{"formula": "CaZnSi2N4", "sg": "I-4", "xc": "B3PW91", "calculated minimum vertical band gap [eV]": 4.838}
{"formula": "Ag2HgGeS2Te2", "sg": "Fmm2", "case": "keeping the Ag2HgSnS2Te2 lattice", "xc": "hybrid DFT (HSE06)", "remark": "doubtful", "calculated minimum vertical band gap [eV]": 0.546}
{"formula": "antiperovskite Mg3NBi", "xc": "hybrid DFT (HSE06)", "calculated minimum vertical band gap [eV]": 1.445}
{"formula": "BeZnTe2", "sg": "Pna2_1", "case": "(010) surface, 12.4 Å thick", "xc": "HSE12", "calculated minimum vertical band gap [eV]": 3.414}
{"formula": "ZrSe2I2", "sg": "C2/m", "case": "+2% biaxial strain in the (001) plane", "xc": "HSE06+D3(BJ)", "calculated minimum vertical band gap [eV]": 1.831, "strain energy [meV/atom]": 5.571, "avg. in-plane stress (+ = tension) [GPa]": 1.425}
{"formula": "c-BAs", "case": "uniaxial [110] strain of +0.8%", "xc": "hybrid DFT (HSE06)", "calculated minimum vertical band gap [eV]": 4.046, "strain energy [meV/atom]": 0.861, "uniaxial stress (tension positive) [GPa]": 2.567, "observed": "unstrained BAs (zinc blende, F-43m): smallest direct gap = 4.12 eV (300 K, spectroscopic ellipsometry)"}
{"formula": "InAlN2", "sg": "R3m", "case": "-1.6% biaxial strain in the (10-10) plane", "xc": "evGW0@r²SCAN", "calculated minimum vertical band gap [eV]": 2.015, "observed": "Al0.5In0.5N (alloy, wurtzite, P63mc): optical gap = 2.56 eV (film, sputtered on sapphire, degenerate n-type 10^20-10^21 cm-3, Burstein-Moss shifted)"}
{"formula": "Pb2La2ZnW2O12", "sg": "R-3", "xc": "hybrid DFT (HSE06)", "calculated minimum vertical band gap [eV]": 3.959}